crystal, space group, case, expt., theory, remark, result
orthorhombic Sc3InO2, Pmmn, -, -, r2SCAN, -, mean interband ε2 from 800 to 2500 nm 15
amorphous Si oxynitride with 95% N, -, -, -, r2SCAN+rVV10, a learned potential made the glass; this method failed its lab check; its conductivities tend to be low, Allen-Feldman thermal conductivity at 300 K 1.49 W/(m K); thermal diffusivity at 300 K 0.716 mm²/s
monoclinic Li2AgBiBr6, C2, -, -, r2SCAN+rVV10, -, energy of formation -1.10 eV per atom
tetragonal CaIrZn3, P4/nmm, -, -, r2SCAN, -, resistivity times mean free path along worst axis 20.1 ×10⁻¹⁶ Ω m²
Hf5Ge3 on top of CdSe(000-1), -, -, -, r2SCAN with HSE06 band edges, this method failed its lab check, electron barrier -0.42 eV; hole barrier 1.83 eV
triclinic CoPd2Ge5Sb3, P1, -, -, r2SCAN, -, volume 20.0 Å³ per atom
monoclinic KAsSe2, Cc, -, -, HSE06+D3, -, computed least direct gap 2.38 eV
cubic Ba2CrUO6, Fm-3m, -, -, r2SCAN+U, "One compound that might be among its lowest competing phases, Ba17U11O42 (from the Materials Project, space group P-1, with 70 atoms in its primitive cell), went uncalculated, so the energy above the hull may be too low", energy above hull 0.0 meV/atom
Sc2S, I4/mmm, -, -, PBEsol, -, lowest optical phonon at the zone centre (negative if imaginary) 132.7 cm⁻¹
monoclinic TaNiSi, P21/m, -, -, r2SCAN, -, interband ε2 (3 eV) 18; interband ε2 (5 eV) 11
In3Ga5P2As6, R3m, -, -, PET-OMAD-S (machine-learned potential), -, lowest optical phonon at the zone centre (negative if imaginary) 24.60 cm⁻¹
hexagonal ScFe6Sn6, P6/mmm, -, -, r2SCAN, -, field gradient Vzz (Sc) -0.51 ×10²¹ V/m²; field gradient's asymmetry (Sc) 0.00; quadrupole coupling size (Sc) 2.69 MHz; highest NQR line (Sc) 0.577 MHz; field gradient Vzz (Fe) 3.45 ×10²¹ V/m²; field gradient's asymmetry (Fe) 0.88
monoclinic Pt3Pd2Ga, C2/m, "(010) face, 12.5 Å thick layer", -, HISS, -, work function 5.09 eV
Ce3NiPt2Pb2Sn, Amm2, -, -, r2SCAN, -, states at the Fermi level 0.58 per eV per atom
monoclinic Rb3Pb2PaS6, C2/m, -, -, r2SCAN+rVV10 shifted to the HSE06 gap, -, refractive index at 589 nm (perpendicular to the ab plane) 2.30; refractive index at 589 nm (along b) 2.56; refractive index at 589 nm (along a) 2.57
triclinic Cs2Hg3Zr2S8, P-1, -, -, MACE-MPA-0+D3(BJ) (machine-learned potential), -, energy of formation -0.97 eV per atom
cubic HfNi4Ga, F-43m, -, -, r2SCAN, -, states at the Fermi level 0.62 per eV per atom
monoclinic MnSnGeO5, C2/c, -, -, r2SCAN+U, -, electron density of states mass 0.32 m_e; effective density of conduction states at 300 K 4.5e+18 per cm³; distance to the next conduction band of its spin 2.65 eV; hole mass 10 m_e; hole density of states mass 7.8 m_e; effective density of valence states at 300 K 5.5e+20 per cm³
ZrPd9Au2, P4/mmm, -, -, r2SCAN, -, permittivity at 633 nm (ε1) -4.9; permittivity at 633 nm (ε2) 20
Heusler Co2FeGe, Fm-3m, -, saturation moment per atom = 1.385 μB (full-Heusler), HSE06, -, net moment 1.50 μB per atom
tetragonal FeCoAl2, P4/mmm, -, -, r2SCAN, -, field gradient Vzz (Al) -0.50 ×10²¹ V/m²; field gradient's asymmetry (Al) 0.00; quadrupole coupling size (Al) 1.77 MHz; highest NQR line (Al) 0.530 MHz
monoclinic CuC4N2H4Cl2, C2/m, "(20-1) face, 2 H termination above 2 C, from the bulk band edges", -, r2SCAN+rVV10, -, surface ionization energy 6.14 eV
CaMn2Si2, I4/mmm, -, -, r2SCAN, -, absorption of a small sphere in water (400 to 700 nm) 14 μm²/μm³; absorption of a small sphere in water (700 to 1350 nm) 3.2 μm²/μm³
trigonal Ca2CdO3, P-3m1, constrained to the Ca2MgO3 lattice, -, r2SCAN+D4, -, static permittivity 11.4
rhombohedral Sb2Te2Se, R3m, -, "Sb2Te2Se (R-3m): bulk modulus = 44 GPa (powder, high-pressure X-ray diffraction)", r2SCAN+rVV10, -, bulk modulus 33 GPa
monoclinic Sn2SiO6, P21, -, -, r2SCAN+rVV10, -, volume 11.9 Å³ per atom
hexagonal Pt3In2, P63/mmc, (10-11) face, -, r2SCAN, -, work function 4.63 eV
Fe6O7F5, C2, -, -, r2SCAN+U, -, bulk over shear modulus 2.06; longitudinal sound speed 6.86 km/s; transverse sound speed 3.72 km/s; mean sound speed 4.15 km/s; Debye temperature 557 K; minimum lattice thermal conductivity 1.6 W/(m K)
TaCu5, P4/mmm, "(110) surface, 3.8 Å film", -, EAM (force field), -, surface energy 1.71 J/m²
trigonal AuIn2Te4, P3m1, -, -, r2SCAN+rVV10, -, interband ε2 (3 eV) 12; interband ε2 (5 eV) 11
monoclinic GdGaGe2O7, P21/c, -, -, r2SCAN, without LO-TO splitting, top optical phonon 902 cm⁻¹
hexagonal Ti6IrTe2, P-62m, -, -, r2SCAN, -, bulk modulus 134 GPa